A Dy-on-Cu substitution in CuNb13O33 [C2/m] (in the growth environment that most promotes this defect) was studied in r²SCAN with HSE06 band edges (remark: further charges may be stable; By its imaginary polar vibration the perfect crystal would distort at 0 K, and these numbers are for the undistorted form), where its formation energy with Fermi level in mid gap equals 1.44 eV.

B2EuS4 [No. 14] was studied in r2SCAN meta-GGA, where its elastic constant (C46) equals -10.9 GPa.

Within an estimate of Ce³⁺'s light (r²SCAN+U ΔSCF and a learned potential's force constants), Al2CaO4 [No. 11] is found to have an estimated Stokes shift of Ce³⁺ of 0.26 eV and an estimated width of each of Ce³⁺'s two emission bands at 300 K of 224 meV.

Within r2SCAN meta-GGA, AgInMgY [No. 216] is found to have an energy of formation of -0.41 eV per atom.